Task: estimate the r2SCAN meta-GGA result for NaGeSbO5 (C2/c).
Answer: hole effective mass at 7° from the normal to the ab plane 1.8 m_e, hole effective mass at 7° from the a axis 4.9 m_e and mh* (∥ b) 5.5 m_e

Q: What does r2SCAN meta-GGA give for monoclinic V₆CoIr₅ (C2/m, #12)?
A: The EFG Vzz (Co) is -1.81 ×10²¹ V/m², the EFG asymmetry parameter η at the Co site is 0.66, the absolute value of the nuclear quadrupole coupling constant of cobalt is 18.4 MHz and the highest zero-field quadrupole resonance frequency of the Co nuclei is 3.76 MHz.

Task: estimate the r2SCAN+rVV10 result for triclinic C₁₃H₂₁NO₂ (P1̄, #2).
Answer: hole effective mass at 6° from the a axis 3.8 m_e and hole effective mass at 7° from the b axis 26 m_e

Q: What does r2SCAN meta-GGA give for lutetium aluminum garnet (Lu₃Al₅O₁₂)?
A: The modulus of elasticity in shear is 116 GPa, the Young's modulus (Y) is 291 GPa, the Poisson's ratio σ is 0.25, the ρ is 6.72 g/cm^3, the K is 194 GPa and the AU is 0.01.
In the lab, Lu3Al5O12 (Ia-3d) shows a shear modulus of 115 GPa (single crystal, from single-crystal elastic constants), a Young's modulus of 300 GPa (ceramic), a Poisson's ratio of 0.247 (single crystal, from single-crystal elastic constants), a density of 6.7 g/cm³ (garnet, synthetic, specific gravity) and a bulk modulus of 189 GPa (single crystal, from single-crystal elastic constants).

Q: What does r2SCAN meta-GGA give for rhombohedral Ni₂AuSn₄ (R3̄m, #166) (at 8 gigapascals)?
A: The a is 4.145 Å, the c is 26.07 Å, the ρ is 10.14 g/cm^3, the average nearest-neighbour interatomic distance is 2.583 Å, the shortest Ni nearest-neighbour distance is 2.545 Å and the distance from nickel to the furthest atom in its first coordination sphere is 2.651 Å.
As measured, Ni2AuSn4 (R-3m) at ambient pressure has a = 4.226 Å (diffraction).

Q: What does r2SCAN meta-GGA give for tetragonal Ni₉SbAs₂ (P4/mmm, #123)?
A: The EFG Vzz (Sb) is 1.65 ×10²¹ V/m², the EFG asymmetry parameter η at the Sb site is 0.00, the absolute value of the nuclear quadrupole coupling constant of antimony is 21.6 MHz, the highest zero-field quadrupole resonance frequency of the Sb nuclei is 6.49 MHz, the EFG Vzz (As) is -1.01 ×10²¹ V/m² and the EFG asymmetry parameter η at the As site is 0.00.

Q: What does SevenNet-l3i5 (machine-learned potential) give for orthorhombic LaYFe₂Ge₂Si₄ (Amm2, #38) (with the lattice vectors of LaYRu₂Ge₂Si₄)?
A: The lowest optical phonon frequency at Γ (imaginary shown as negative) is 64.47 cm^-1.

Q: What does r2SCAN meta-GGA give for rhombohedral LuCuO₂ (R3̄m, #166) (for T = 600 K)?
A: The lattice thermal conductivity along the a axis is 7.9 W/(m·K), the LTC along the b-axis is 7.9 W/(m·K) and the κ_lat (c axis) is 9.1 W/(m·K).

Q: What does DFT (PBEsol) give for orthorhombic BaNd₂O₄ (Cmcm, #63)?
A: The V/N is 16.6 Å³ per atom.

Task: estimate the r2SCAN+rVV10 result for tetragonal CsKSnI₄ (I4mm, #107).
Answer: E_form -1.17 eV per atom

Q: What does r2SCAN meta-GGA give for tetragonal CrZnAl₂ (I4/mmm, #139)?
A: The imaginary part of the dielectric constant due to interband transitions at 0.5 eV is 46, the imaginary part of the dielectric constant due to interband transitions at 0.75 eV is 41, the imaginary part of the dielectric constant due to interband transitions at 1 eV is 26, the imaginary part of the dielectric constant due to interband transitions at 1.25 eV is 20, the imaginary part of the dielectric constant due to interband transitions at 1.5 eV is 22 and the imaginary part of the dielectric constant due to interband transitions at 2 eV is 27.

Task: estimate the r2SCAN meta-GGA result for monoclinic Na₅PaS₅ (C2/m, #12) (for T = 600 K).
Answer: lattice thermal conductivity κL of an individual 100 nm crystallite along the a axis 1.0 W/(m·K), κL ∥ b (within one 100 nm grain) 1.8 W/(m·K) and grain-interior phonon thermal conductivity parallel to c at 100 nm grain size 0.98 W/(m·K)

Task: estimate the r2SCAN with HSE06 band edges result for an interstitial H atom in monoclinic DyMoO₄Cl (C2/m, #12).
Answer: zero-phonon line (ZPL) for hole capture at q = 0 2.70 eV, Franck–Condon shift for hole capture at charge 0 1.20 eV, luminescence peak if a centre of charge 0 captures a hole radiatively 1.51 eV and emission FWHM at 300 K for hole capture in charge state 0 0.74 eV

Q: What does r2SCAN+rVV10 give for orthorhombic CH₄AgClN₂S (Pbca, #61)?
A: The electron effective mass along [001] is 0.65 m_e, the electron m* (∥ b) is 0.79 m_e and the electron effective mass along the a axis is 13 m_e.

Task: estimate the r2SCAN meta-GGA result for orthorhombic MnNi₃ (Pmmn, #59).
Answer: n(Mn 3d) per atom summed over filled states 5.7, centroid of the occupied Mn 3d PDOS (EF = 0) -2.55 eV, n(Ni 3d) per atom summed over filled states 8.8 and centroid of the occupied Ni 3d PDOS (EF = 0) -2.18 eV

Task: estimate the r2SCAN meta-GGA result for orthorhombic V₅Cr₆Mn (Cmmm, #65).
Answer: nearest-neighbour bond length d(V–Cr) 2.55 Å and nearest-neighbour bond length d(Cr–Mn) 2.56 Å

Q: What does r2SCAN with HSE06 band edges give for Mg-site Li in olivine-type MgAl₂S₄?
A: The ε(0/-) − Ev is 0.89 eV and the Ec − ε(0/-) is 3.17 eV.

Q: What does r2SCAN meta-GGA give for luzonite-type In₀.₂₅Ga₀.₇₅P (remark: signs depend on the cell's orientation)?
A: The ionic Pockels coefficient r41 is 0.59 pm/V.

Q: What does r2SCAN+U give for tetragonal ZnFeSi₄O₁₀ (P4/ncc, #130)?
A: The EFG Vzz (Zn) is 1.62 ×10²¹ V/m², the EFG asymmetry parameter η at the Zn site is 0.00, the absolute value of the nuclear quadrupole coupling constant of zinc is 4.78 MHz, the highest zero-field quadrupole resonance frequency of the Zn nuclei is 1.43 MHz, the EFG Vzz (Fe) is -2.79 ×10²¹ V/m² and the EFG asymmetry parameter η at the Fe site is 0.00.

Task: estimate the r2SCAN meta-GGA result for SrLaPt2Ga2 (P-3m1).
Answer: ρλ along the worst axis 19.1 ×10⁻¹⁶ Ω m²

Task: estimate the r2SCAN meta-GGA result for triclinic Hg₁₁ZnS₁₂ (P1, #1).
Answer: ρ 7.32 g/cm^3, energy relative to competing phases 51 meV atom⁻¹ and cohesive energy (E_coh) 2.00 eV per atom

Task: estimate the r2SCAN meta-GGA result for NiPd2Pt (P4/mmm).
Answer: mean imaginary part of the interband dielectric function from 800 to 2500 nm 54

Task: estimate the r2SCAN meta-GGA result for SrBPO5 (P3121).
Answer: absolute value of the nuclear quadrupole coupling constant of boron 0.853 MHz, highest zero-field quadrupole resonance frequency of the B nuclei 0.482 MHz, EFG Vzz (P) 5.32 ×10²¹ V/m² and EFG asymmetry parameter η at the P site 0.93

Q: What does HSE06 with spin–orbit coupling give for tetragonal ordered HgGe₀.₅Si₀.₅P₂ (I4̄, #82)?
A: The ratio of a-axis electrical conductivity to relaxation time at 900 K without doping is 0.00071 ×10¹⁸ per Ω m s and the undoped electrical conductivity over relaxation time along the c axis at 900 K is 0.00070 ×10¹⁸ per Ω m s.

Q: What does HSE06 with spin–orbit coupling give for p-type transport in post-aragonite SrCO₃ (Pmmn, #59)?
A: The Seebeck coefficient (1e+18 cm⁻³ doping, 300 K) is 621 μV K⁻¹, the Seebeck coefficient (1e+19 cm⁻³ doping, 300 K) is 424 μV K⁻¹, the Seebeck coefficient (1e+20 cm⁻³ doping, 300 K) is 233 μV K⁻¹ and the Seebeck coefficient (1e+21 cm⁻³ doping, 300 K) is 87 μV K⁻¹.

Task: estimate the r2SCAN+rVV10 result for monoclinic AgBiSn₂Te₄ (P2/m, #10).
Answer: real part ε1 of the complex permittivity for 633 nm light -9.4 and dielectric loss factor ε″ at 633 nm wavelength 31

Task: estimate the r2SCAN meta-GGA result for ReB2-type MnB₂.
Answer: largest on-site spin moment (sphere-integrated) 0.60 μ_B
When MnB2 (P6/mmm) is measured, the ordered moment is 2.6 μB (powder, for Mn, neutron diffraction).

Q: What does r2SCAN+rVV10 give for monoclinic Cd(BF₄)I (C2/m, #12)?
A: The EFG Vzz (Cd) is 6.84 ×10²¹ V/m², the EFG asymmetry parameter η at the Cd site is 0.42, the EFG Vzz (B) is -0.68 ×10²¹ V/m², the EFG asymmetry parameter η at the B site is 0.32, the absolute value of the nuclear quadrupole coupling constant of boron is 0.663 MHz and the highest zero-field quadrupole resonance frequency of the B nuclei is 0.337 MHz.

Task: estimate the r2SCAN with spin–orbit coupling result for p-type transport in spinel MgIn₂S₄.
Answer: Seebeck coefficient (1e+18 cm⁻³ doping, 600 K) 834 μV K⁻¹, Seebeck coefficient (1e+19 cm⁻³ doping, 600 K) 636 μV K⁻¹, Seebeck coefficient (1e+20 cm⁻³ doping, 600 K) 437 μV K⁻¹ and Seebeck coefficient (1e+21 cm⁻³ doping, 600 K) 240 μV K⁻¹

Task: estimate the r2SCAN+rVV10 with HSE06 band edges result for a native Sc interstitial in orthorhombic ScOCl (Pmmn, #59) (under the most favorable growth conditions for the defect) (remark: further charges may be stable).
Answer: E_form at the VBM (q = +3) -10.82 eV, E_form at the VBM (q = +2) -7.73 eV, E_form at the VBM (q = +1) -3.45 eV and E_form at the VBM (q = 0) 1.67 eV

Task: estimate the r2SCAN meta-GGA result for orthorhombic YPtZn₂Al (Imm2, #44).
Answer: density of states at the Fermi level with spin-orbit coupling 0.48 per eV per atom and E_coh (SOC) 3.87 eV per atom

Q: What does r2SCAN meta-GGA give for a (001)-oriented surface of tetragonal Ba₃Lu₂O₆ (I4/mmm, #139)?
A: The VBM depth below vacuum is 4.18 eV.